* AgCo2Cl6 (P21/m): r2SCAN+U D_calc 3.45 g cm⁻³, E_hull (compound itself excluded from the hull) 13 meV per atom
* Ca4PdCd3 (P4/mmm): DFT-r2SCAN D_calc 4.81 g cm⁻³, E_hull (compound itself excluded from the hull) 28 meV per atom, cohesive energy Ec 2.39 eV/atom, electronic DOS g(EF) 0.57 per eV per atom
* AgCuIn2 (P3m1): r2SCAN+SOC (remark: doubtful) average electron speed at the Fermi level 9.754 10⁵ m/s
* CaGaGe (P63/mmc): DFT-r2SCAN net magnetization 0.00 Bohr magnetons per atom
* RhTi4N3 (P3m1): a learned potential, which relaxed it where DFT didn't V (MLIP-relaxed) 10.81 Å³/atom, ΔEf (MLIP-only relaxation) -1.487 eV/atom, ML-potential energy above competing phases at the potential's own optimised structure 58 meV per atom
* Ti2SbTe (P-6m2): DFT-PBEsol mean atomic volume 21.1 Å³/atom
* K3O(NO3) (R3m): DFT-HSE06 theoretical minimum direct band gap 1.28 eV
* InGaAl5As7 (Cm), +1% uniaxial strain along [010]: DFT-PBE a 17.78 Å, b lattice parameter 4.140 Å, c-axis lattice parameter 10.02 Å, D_calc 4.092 g cm⁻³, average nearest-neighbor distance 2.493 Å, minimum first-shell distance around Al 2.467 Å
* RhS2 (Pa-3): DFT-PBEsol ν_VRH 0.326, polycrystalline P-wave velocity 6.101 km/s, polycrystalline transverse sound velocity 3.100 km/s, ΘD (elastic) 418.1 K
* In3Al2As2Sb3 (R3m), -2% biaxial strain in the (0001) plane: DFT-PBE a 4.355 Å, c-axis lattice parameter 55.15 Å, D_calc 5.024 g cm⁻³, average nearest-neighbor distance 2.649 Å, minimum first-shell distance around Al 2.482 Å, longest center-to-vertex distance in the Al coordination polyhedron 2.679 Å
* ordered W0.5Mo0.5Se2 (C2/m), ultrathin sheet, layer count 2: PBE0@PBE theoretical energy band gap 2.35 eV; vs measured: W0.5Mo0.5Se2 (monolayer, P63/mmc): optical gap = 1.65 eV (monolayer, 12 K, photoluminescence)
* YRu2RhB (P4/mmm): DFT-PBEsol net magnetization 0.00 Bohr magnetons per atom
* Ca2MoCl6 (Pmma): r2SCAN+U+rVV10 min(E_non-FM) − EFM -268 meV per magnetic atom
* Ir2CuAl (P4/mmm): DFT-PBEsol ΘD (elastic) 376.9 K
* TiAl2Ru3 (P4/mmm): r2SCAN+SOC enthalpy of formation -0.79 eV/atom
* NaCl-type calcium sulphide, -2% [001] uniaxial strain: PBE+D4 mean atomic volume 22.4 Å³/atom; vs measured: unstrained CaS (Fm-3m): volume = 23.03 Å³/atom (diffraction)
* ordered CsI0.25Cl0.75 (Im-3m): DFT-PBEsol enthalpy of formation -1.90 eV/atom
* RhIrCu2Zn4 (P4/mmm): DFT-r2SCAN D_calc 10.92 g cm⁻³, E_hull (compound itself excluded from the hull) -15 meV per atom, cohesive energy Ec 3.55 eV/atom, electronic DOS g(EF) 0.27 per eV per atom
* calcite CaCO3 (R-3c): DFT-HSE06 optical dielectric constant 2.52, frequency of the lowest-lying optic mode at the zone centre 114 cm⁻¹, maximum zone-center phonon frequency with LO-TO splitting 1604 cm⁻¹; vs measured: electronic permittivity = 2.63 (in the basal plane, infrared reflectance)
* tetragonal double perovskite Sr2GaSbO6: DFT-HSE06 enthalpy of formation -2.28 eV/atom
* SrMg2Cd2 (I4/mmm): r2SCAN+rVV10 mean atomic volume 26.9 Å³/atom
* LiF (Fm-3m), -0.5% biaxial strain in the (111) plane: DFT-PBEsol a 3.992 Å, D_calc 2.707 g cm⁻³, average nearest-neighbor distance 1.996 Å, minimum first-shell distance around F 1.996 Å, longest center-to-vertex distance in the F coordination polyhedron 1.996 Å, ε⊥ (normal to the (111) plane) 0.212 %; vs measured: unstrained LiF (Fm-3m): a = 4.02 Å, density = 2.63 g/cm³ (theoretical density)
* Cs4MgC16 (P-3m1): DFT-r2SCAN mean atomic volume 23.5 Å³/atom
* Lu6NiIn2 (Immm): DFT-r2SCAN D_calc 9.72 g cm⁻³, E_hull (compound itself excluded from the hull) 27 meV per atom, cohesive energy Ec 4.31 eV/atom, electronic DOS g(EF) 0.83 per eV per atom
* Al5As4Sb (R3m), on the lattice of Ga5As4Sb: r2SCAN+rVV10 theoretical energy band gap 0.95 eV
* SBr2 (sulfur dibromide) (Aea2): r2SCAN+rVV10 D_calc 3.36 g cm⁻³, E_hull (compound itself excluded from the hull) 140 meV per atom, cohesive energy Ec 1.92 eV/atom
* half-Heusler ScNiSb (F-43m), pressurized to 5 GPa: DFT-PBEsol theoretical energy band gap 0.27 eV; vs measured: ScNiSb (F-43m) at ambient pressure: band gap = 0.38 eV (Arrhenius fit of resistivity)
* B2 cobalt aluminide, pressurized to 3 GPa: DFT (LDA) theoretical energy band gap 0.00 eV; vs measured: CoAl (Pm-3m) at ambient pressure: band gap = 0 eV (metallic, no gap)
* HgBO2 (P21/c): r2SCAN+rVV10 D_calc 7.48 g cm⁻³, E_hull (compound itself excluded from the hull) 18 meV per atom, cohesive energy Ec 4.92 eV/atom
* YSbBr3Cl3 (R3): HSE06+D3 mean atomic volume 30.9 Å³/atom
* LaVO3 (Pnma): DFT-PBE enthalpy of formation -2.91 eV/atom
* RbZr2P3O12 (P213): a learned potential, quasi-harmonic to first order, on a structure that the potential relaxed and DFT didn't linear thermal expansion coefficient αc at 300 K calculated with a machine learning interatomic potential 0.4 ppm/K; vs measured: RbZr2P3O12 (rhombohedral, NaZr2(PO4)3 type, R-3c): linear thermal expansion coefficient = -0.36 10⁻⁶/K (293 to 1273 K, average linear coefficient)